Q: What does r2SCAN give for GaCuMgSc (F-43m, No. 216)?
A: The plasma frequency is 5.52 eV, the rms Fermi velocity is 7.96 ×10⁵ m/s and the resistivity times mean free path is 12.9 ×10⁻¹⁶ Ω m².

Task: estimate the PBEsol result for Al$_2$HfF$_8$ (C2/m, No. 12).
Answer: lowest optical phonon at the zone centre (negative if imaginary) 62.78 cm⁻¹, mean electronic relative permittivity 2.666 and long-wavelength refractive index (mean over directions) 1.633

Q: What does r2SCAN+rVV10 give for amorphous Hf$_{0.7}$Al$_{0.23}$Ta$_{0.07}$O$_{1.92}$ (remark: a learned potential made the glass; this method failed its lab check; its conductivities tend to be low)?
A: The Allen-Feldman thermal conductivity (100 K) is 0.386 W/(m K), the Allen-Feldman thermal conductivity (150 K) is 0.540 W/(m K), the Allen-Feldman thermal conductivity (200 K) is 0.661 W/(m K), the Allen-Feldman thermal conductivity (250 K) is 0.751 W/(m K), the Allen-Feldman thermal conductivity (400 K) is 0.901 W/(m K) and the Allen-Feldman thermal conductivity (500 K) is 0.949 W/(m K).

Task: estimate the r2SCAN result for Ta$_2$LiNaO$_6$ (R3, No. 146) (46% unlike-species pairs, R3 ordering).
Answer: volume 12 Å³ per atom

Q: What does PBEsol give for NiNb2O6 (P-421m)?
A: The volume is 11 Å³ per atom.
Measurements on NiNb2O6 (Pbcn) find a volume of 11.09 Å³/atom (diffraction).

Q: What does r2SCAN give for SrBiO2I (Cmcm)?
A: The field gradient Vzz (I) is 4.31 ×10²¹ V/m², the field gradient's asymmetry (I) is 0.06, the quadrupole coupling size (I) is 71.6 MHz and the highest NQR line (I) is 21.5 MHz.

Q: What does r2SCAN give for neutral Ga$_\text{Cu}$ in GaCuSi$_2$O$_6$ (R3, No. 146) (40-site supercell)?
A: The mean outward shift of the defect site's first shell of neighbours is 0.063 Å and the largest shift of a host atom is 0.131 Å.

Q: What does HSE06+D3 give for Ni6O5F2 (R-3m)?
A: The largest atomic moment is 1.71 μB, the magnetisation is 0.00 T and the lead of parallel spins over the best other order is -92 meV per magnetic atom.

Task: estimate the r2SCAN+rVV10 result for Ga$_2$TeSe$_2$ (Cc, No. 9).
Answer: mean on site force constant (Ga) 146 N/m, mean on site force constant (Te) 123 N/m and mean on site force constant (Se) 124 N/m

Q: What does r2SCAN+D3(BJ) give for a SnSi$_4$C$_2$Ge$_3$(100) slab (Imm2, No. 44) (7.0 Å slab)?
A: The surface energy is 1.1 J/m².

Task: estimate the r2SCAN result for BiAsO$_4$ (C2/c, No. 15).
Answer: volume 11 Å³ per atom
In experiments on BiAsO4 (P21/c), the volume is 13.35 Å³/atom (diffraction).

Q: What does r2SCAN+rVV10 give for C$_7$H$_{17}$Cl$_2$F$_3$N$_2$O$_4$Pt (P-1, No. 2)?
A: The mean Bader charge (F) is -0.68 e.

Q: What does r2SCAN give for Sc4Ni2Cu3 (P-3m1)?
A: The field gradient Vzz (Ni) is -1.52 ×10²¹ V/m², the field gradient's asymmetry (Ni) is 0.00, the quadrupole coupling size (Ni) is 5.94 MHz and the highest NQR line (Ni) is 2.97 MHz.

Task: estimate the r2SCAN+rVV10 result for Ta2VSe2S4 (R3m).
Answer: elastic constant (C11) 185 GPa, elastic constant (C12) 61.0 GPa, elastic constant (C13) 8.2 GPa, elastic constant (C33) 47.9 GPa, elastic constant (C44) 9.8 GPa and elastic constant (C14) 0.4 GPa

Task: estimate the r2SCAN result for PdScLa (P4/nmm, No. 129).
Answer: plasma frequency 4.03 eV, rms Fermi velocity 3.87 ×10⁵ m/s, resistivity times mean free path 12.1 ×10⁻¹⁶ Ω m², lowest plasma frequency 3.49 eV, highest plasma frequency 4.93 eV and resistivity times mean free path along best axis 8.39 ×10⁻¹⁶ Ω m²

Q: What does r2SCAN give for SnTa2O6 (C2/m)?
A: The volume is 14 Å³ per atom.
When SnTa2O6 (Cc) is measured, the volume is 12.85 Å³/atom (diffraction).

Q: What does HSE06 give for CrCo$_2$NaF$_8$ (Cmmm, No. 65)?
A: The sizes of the largest moments within atomic spheres (Co) is 2.65 μB and the sizes of the largest moments within atomic spheres (Cr) is 2.42 μB.

Task: estimate the MS2 result for CSi$_5$ (R32, No. 155) (biaxially strained by +0.5% in the (0001) plane).
Answer: computed band gap 0.6 eV

Task: estimate the r2SCAN+SOC result for C13H20Br2O5 (P1).
Answer: valence spin splitting 3 meV and conduction spin splitting 0.00 meV

Task: estimate the r2SCAN result for WNi2Ir (I-4m2).
Answer: reflectance (450 nm) 62 %, reflectance (550 nm) 58 %, reflectance (633 nm) 57 % and reflectance (650 nm) 57 %

Task: estimate the r2SCAN result for Sn$_2$CuSr (Cmcm, No. 63).
Answer: resistivity at 300 K 23 μΩ cm

Task: estimate the PBEsol result for delafossite CuYO$_2$ (R-3m, No. 166) ([11-20] axis strained by +2%, remaining dimensions unchanged).
Answer: energy relative to the unstrained cell 3.451 meV/atom and uniaxial stress, positive in tension 3.616 GPa

Q: What does r2SCAN give for InCu$_2$La$_2$ (Pbam, No. 55)?
A: The nearest neighbours (Cu–Cu) is 2.48 Å, the nearest neighbours (Cu–In) is 3.03 Å and the nearest neighbours (La–Cu) is 3.04 Å.

Q: What does PBE0+SOC give for C$_{14}$H$_{18}$Br$_2$At$_2$N$_2$ (P-1, No. 2)?
A: The computed smallest direct gap is 3.759 eV.

Task: estimate the PBEsol result for TlTeS (P1).
Answer: mean electron effective mass 0.19 electron masses

Q: What does r2SCAN+rVV10 give for La4SiAsSe2 (P2/m)?
A: The electrons per atom (filled shells, La 5d) is 2.0, the electrons per atom (filled shells, La 4f) is 0.2, the band centre from the Fermi level (filled shells, La 4f) is -2.08 eV, the electrons per atom (filled shells, Si 3p) is 3.0, the band centre from the Fermi level (filled shells, Si 3p) is -1.28 eV and the electrons per atom (filled shells, As 4s) is 1.5.

Q: What does optB88-vdW give for Al$_2$GeS (I-42d, No. 122)?
A: The computed band gap is 1.3 eV.

Task: estimate the r2SCAN+rVV10 result for (NH$_4$)$_2$Si(NH$_3$)S$_3$·2NH$_3$ (P-1, No. 2).
Answer: field gradient Vzz (Si) 4.14 ×10²¹ V/m² and field gradient's asymmetry (Si) 0.37

Task: estimate the r2SCAN result for Au$_2$GeBi (R3m, No. 160).
Answer: interband ε2 (0.5 eV) 68, interband ε2 (0.75 eV) 82, interband ε2 (1 eV) 50, interband ε2 (1.25 eV) 45, interband ε2 (1.5 eV) 40 and interband ε2 (2 eV) 25

Task: estimate the r2SCAN result for Mg2Rh5B4 (Fmmm).
Answer: permittivity at 633 nm (ε1) 0.00 and permittivity at 633 nm (ε2) 17

Task: estimate the r2SCAN+rVV10 with HSE06 band edges result for Vac$_\text{Zn}$ in ZnCdMg$_2$Se$_4$ (I-42m, No. 121) (remark: further charges may be stable).
Answer: zero phonon line (electron capture at charge -1) 1.16 eV, relaxation energy (electron capture at charge -1) 0.48 eV, mean phonon energy (electron capture at charge -1) 24 meV, lower bound on the Huang Rhys factor (electron capture at charge -1) 19.8, classical barrier to nonradiative capture (electron capture at charge -1) 0.24 eV and emission peak if radiative (electron capture at charge -1) 0.68 eV

Q: What does r2SCAN with HSE06 band edges give for O$_\text{i}$ in fergusonite NbLuO$_4$?
A: The transition level above valence band (+2/+1) is 0.49 eV, the transition level below conduction band (+2/+1) is 4.74 eV, the transition level above valence band (+1/0) is 0.90 eV, the transition level below conduction band (+1/0) is 4.33 eV, the transition level above valence band (-1/-2) is 2.75 eV and the transition level below conduction band (-1/-2) is 2.48 eV.